Computed values

r2SCAN+U, with Eu²⁺ and U = 5 eV predicts that EuSr$_3$N$_2$Cl$_2$ (Cm) has an energy position of the first unoccupied 4f state from r²SCAN+U of 10.7 eV and a position of the highest occupied 4f level (r2SCAN+U) of 0.5 eV. HSE06@PBE predicts that a 2D form of InBi$_2$SbS$_6$ has a calculated smallest direct gap of 1.892 eV. LDA gives Cu$_2$KSe$_2$ (I4/mmm) a mean atomic volume of 19.7 Å³/atom. As measured, Cu2KSe2 (Fmmm) has a volume of 21.91 Å³/atom (diffraction). r2SCAN gives LiBiO2 (Ibam) a formation energy per atom of -1.59 eV/atom. r2SCAN gives CoLi$_2$O$_2$ (Immm) a density ρ of 3.51 g cm⁻³, an energy relative to the most stable decomposition products of 93 meV per atom and a cohesive energy of 4.35 eV/atom. HSE06 predicts that Zn$_2$AsI (I-42d) has a calculated direct band gap of 2.30 eV. r2SCAN predicts that Ca$_4$Li$_2$Si$_2$O (I4/mmm) has a modulus of rigidity of 39.6 GPa and a tensile modulus of 96 GPa. WC gives zinc-blende aluminium phosphide (F-43m) ((110) in-plane biaxial strain of -1.6%) a softest optical mode frequency at q = 0 (negative if unstable) of 443.5 cm-1.